In the gas phase, cobalt has an ionization energy of 760 kJ/mol as a free atom.

The ionization energy of nickel is 737 kJ/mol.

In the gas phase, copper has an ionization energy of 745 kJ/mol as a free atom.

Zinc has an ionization energy of 906 kJ/mol.

What is the ionization energy of gallium? It is 579 kJ/mol.

The measured ionization energy of germanium is 762 kJ/mol.